First-principles data

WC predicts that CuInSn in No. 166 has a calculated band gap of 0.00 eV.

r²SCAN+U+rVV10 gives Cs<sub>3</sub>LiCr<sub>2</sub>Cl<sub>9</sub> in No. 12 a calculated band gap of 0.30 eV.

HSE predicts that cubic zinc telluride (-1% (001) biaxial strain) has a calculated band gap of 2.27 eV. Measurements on unstrained ZnTe (cubic, F-43m) find a band gap of 2.26 eV (300 K).

HISS gives FeRhCoSi in F-43m a calculated band gap of 0.00 eV.

r²SCAN+rVV10 gives arsenious sulfide in No. 62 (fixed As<sub>2</sub>Se<sub>3</sub> cell) a calculated band gap of 1.09 eV. As measured, unstrained As2S3 (monoclinic, P21/c) has a band gap of 2.6 eV.

r²SCAN gives BaCaTiO<sub>4</sub> in No. 14 a calculated band gap of 4.79 eV.

an optimally tuned hybrid with spin-orbit coupling predicts that orthorhombic magnesium germanium nitride has a calculated band gap of 4.64 eV. In experiments on MgGeN2 (Pna21), the band gap is 4.28 eV (film, optical transmittance).

GGA-PBEsol gives PtZnAg2 in P-6m2 a calculated band gap of 0.00 eV.

r²SCAN predicts that BaCoSi<sub>2</sub> in No. 63 has a calculated band gap of 0.00 eV.

rVV10+SOC gives Mo<sub>2</sub>RhS<sub>2</sub>Se<sub>4</sub> in No. 156 a calculated band gap of 0.00 eV.

HSE gives the potassium fluoride(110) surface in No. 221 (6.7-Å-thick slab) a calculated band gap of 6.22 eV. As measured, bulk KF (Fm-3m) has a band gap of 10.9 eV.

GGA-PBEsol gives Nb2C in P-3m1 a calculated band gap of 0.00 eV. Experimentally, NbC0.5 (alloy, orthorhombic) has a band gap of 0 eV (a metal, no gap).

DFT-LDA predicts that Ti3N2 in R-3c (on the lattice of Zr3N2) has a calculated band gap of 0.00 eV.

GW (G0W0 from r²SCAN) gives lithium borocarbide in No. 194 (start: r²SCAN) a calculated band gap of 1.72 eV.

GGA-PBEsol predicts that W3Ti in Pmm2 has a calculated band gap of 0.00 eV.

r²SCAN gives YCo<sub>2</sub>Ga<sub>2</sub> in No. 129 a calculated band gap of 0.00 eV.

HSE gives Mg<sub>2</sub>In<sub>3</sub>TiS<sub>8</sub> in No. 166 a calculated band gap of 1.88 eV.

PBEsol+DMFT gives LaZrNi<sub>2</sub>Ge<sub>2</sub> in No. 164 a calculated band gap of 0.00 eV.

r²SCAN gives Nb3Rh in Pm-3n (-2% biaxial strain in the (111) plane) a calculated band gap of 0.00 eV. In experiments on unstrained Nb3Rh (A15, Pm-3n), the band gap is 0 eV (a metal, no gap).

HSE06+D3 predicts that carbon bisulfide in No. 136 (+0.75% (001) biaxial strain) has a calculated band gap of 4.10 eV.

TASK gives germanium in No. 96 a calculated band gap of 1.08 eV.

DFT-LDA gives HgPbSe<sub>2</sub> in No. 115 (+2% (110) biaxial strain) a calculated band gap of 0.00 eV.

r²SCAN+rVV10 predicts that Fe<sub>2</sub>Au<sub>5</sub>As<sub>3</sub> in No. 31 has a calculated band gap of 0.00 eV.

r²SCAN+rVV10 gives In<sub>2</sub>PAs in No. 6 (+1.5% (100) biaxial strain) a calculated band gap of 0.32 eV.